First-principles data

CrFe4Ir (space group No. 216), Rh substitutional on Ir (RhIr), 1 in 4 by DFT (r2SCAN) => a-axis length 6.774 Å, average bond length at the dopant site (16 nearest neighbors) 2.845 Å, relative change in mean atomic volume 0.165 %
TiV3In2C2 (space group No. 156) by DFT (r2SCAN) => a-axis length 3.025 Å, lattice constant c 13.74 Å, theoretical density 6.927 g/cm³, avg. NN distance rNN 2.264 Å
CaAl2As2 (space group No. 166) by hybrid DFT (HSE06) => a-axis length 3.972 Å, lattice constant c 25.55 Å, theoretical density 3.479 g/cm³, avg. NN distance rNN 2.615 Å, shortest Ca–neighbor distance in the first coordination shell 3.004 Å, maximum first-shell bond length around calcium 3.004 Å
SrSn2Se4 (space group No. 43) by hybrid DFT (HSE06) (remark: it relaxed far from the starting structure) => a-axis length 21.399 Å, b-axis length 21.271 Å, lattice constant c 15.488 Å [experiment: a = 21.892, b = 21.893, c = 13.547 Å (293 K, diffraction, on the paper's own axes)]
Rh2FeSn (space group No. 139) by DFT (LDA) => a-axis length 4.032 Å, lattice constant c 6.980 Å [experiment: a = 4.15, c = 6.912 Å (tetragonally distorted Heusler, 293 K)]
ZnTe, -1.6% uniaxial strain along [111] by DFT (r2SCAN) => a-axis length 6.097 Å, theoretical density 5.658 g/cm³, avg. NN distance rNN 2.629 Å, shortest Te–neighbor distance in the first coordination shell 2.629 Å, maximum first-shell bond length around tellurium 2.644 Å, average transverse strain 0.371 % [experiment: unstrained ZnTe (F-43m): a = 6.101 Å (powder, X-ray diffraction); unstrained ZnTe (cubic, F-43m): density = 5.51 g/cm³ (298 K)]
Ti6Nb3FeRu2 (space group No. 65), -3% uniaxial strain along [100] by DFT (r2SCAN) => a-axis length 4.177 Å, b-axis length 13.14 Å, lattice constant c 6.845 Å, theoretical density 7.284 g/cm³, avg. NN distance rNN 2.638 Å, shortest Ru–neighbor distance in the first coordination shell 2.579 Å
filled skutterudite CeRu4Sb12 by revPBE+D3 => a-axis length 9.205 Å [experiment: a = 9.266 Å (filled skutterudite)]
BaPt2Zn4 (space group No. 136), Pd substitutional on Pt (PdPt), 1 in 8 by DFT (r2SCAN) => a-axis length 7.941 Å, lattice constant c 4.101 Å, average bond length at the dopant site (6 nearest neighbors) 2.641 Å, relative change in mean atomic volume -0.035 %
Zr3AgZn2 (space group P4/mmm) by DFT (r2SCAN) => a-axis length 3.284 Å, lattice constant c 10.53 Å, theoretical density 7.493 g/cm³, avg. NN distance rNN 2.886 Å, shortest Ag–neighbor distance in the first coordination shell 2.988 Å, maximum first-shell bond length around silver 3.553 Å
Na3Li(SO4)2·6H2O (space group No. 161) by DFT (PBE) => a-axis length 8.544 Å, lattice constant c 30.696 Å [experiment: a = 8.44, c = 30.19 Å]
In4Ga3As3Sb4 (space group P1) by DFT (r2SCAN) => a-axis length 4.372 Å, b-axis length 9.789 Å, lattice constant c 10.69 Å
CaMg2S3 (space group No. 12) by DFT (PBEsol) => a-axis length 6.542 Å, b-axis length 11.33 Å, lattice constant c 6.532 Å, theoretical density 2.689 g/cm³, avg. NN distance rNN 2.615 Å, angle β between the conventional lattice vectors a and c 109.4 deg
B1 CdO by r2SCAN0 => a-axis length 4.674 Å [experiment: a = 4.695 Å (298 K)]
In5NP4 (space group No. 160), -1.5% uniaxial strain along [0001] by DFT (r2SCAN) => a-axis length 4.071 Å, lattice constant c 49.02 Å, theoretical density 5.040 g/cm³, avg. NN distance rNN 2.432 Å, shortest In–neighbor distance in the first coordination shell 2.160 Å, maximum first-shell bond length around indium 2.535 Å
Ga4N2PAs (space group No. 121) by DFT (r2SCAN) => a-axis length 5.044 Å, lattice constant c 10.02 Å, theoretical density 5.379 g/cm³, avg. NN distance rNN 2.120 Å, mean nearest-neighbour (NN) distance of gallium for a coordination number of 4 2.188 Å
TaFe2 (space group P63/mmc) by LAK => a-axis length 4.971 Å, lattice constant c 8.070 Å [experiment: a = 4.81, c = 7.85 Å (hexagonal)]
KGaPo2 (space group I4/mcm), Ge substituting for Ga, 1 in 8 by DFT (r2SCAN) => a-axis length 8.836 Å, lattice constant c 7.176 Å, average bond length at the dopant site (4 nearest neighbors) 2.826 Å, relative change in mean atomic volume -0.285 %
Ca4Pd3Sb8 (space group No. 115), Au substitutional on Pd (AuPd) (site 2 of 3), 1 in 6 by DFT (r2SCAN) => a-axis length 4.475 Å, lattice constant c 19.55 Å, average bond length at the dopant site (4 nearest neighbors) 2.765 Å, relative change in mean atomic volume -0.014 %
Si (space group Ia-3), Cr substituting for Si, 1 in 64 by DFT (r2SCAN) => a-axis length 6.639 Å, average bond length at the dopant site (4 nearest neighbors) 2.442 Å, relative change in mean atomic volume -0.356 %
Ba2SiTeSe3 (space group P21/m) by DFT (r2SCAN) => a-axis length 7.144 Å, b-axis length 7.159 Å, lattice constant c 9.336 Å, theoretical density 4.878 g/cm³, avg. NN distance rNN 2.602 Å, angle β between the conventional lattice vectors a and c 107.9 deg
TaWSe2Te2 (space group No. 156), +0.5% biaxial strain in the (0001) plane by r2SCAN+rVV10 => a-axis length 3.509 Å, lattice constant c 13.59 Å, theoretical density 8.912 g/cm³, avg. NN distance rNN 2.634 Å, shortest Se–neighbor distance in the first coordination shell 2.567 Å, maximum first-shell bond length around selenium 2.581 Å
Cs2PbCl2Br2 (space group No. 139) by hybrid DFT (HSE06) => a-axis length 5.681 Å, lattice constant c 18.30 Å, theoretical density 3.956 g/cm³, avg. NN distance rNN 3.110 Å, shortest interatomic contact 2.841 Å
Pb4Sn3Se7 (space group C2/m), Sb substituting for Pb (site 2 of 2), 1 in 12 by DFT (r2SCAN) (remark: doubtful: the cells may differ in a second way, such as a distortion that only some of them made, so their differences needn't come from the stated change) => a-axis length 7.460 Å, b-axis length 4.264 Å, lattice constant c 25.34 Å, average bond length at the dopant site (6 nearest neighbors) 2.980 Å, relative change in mean atomic volume 0.302 %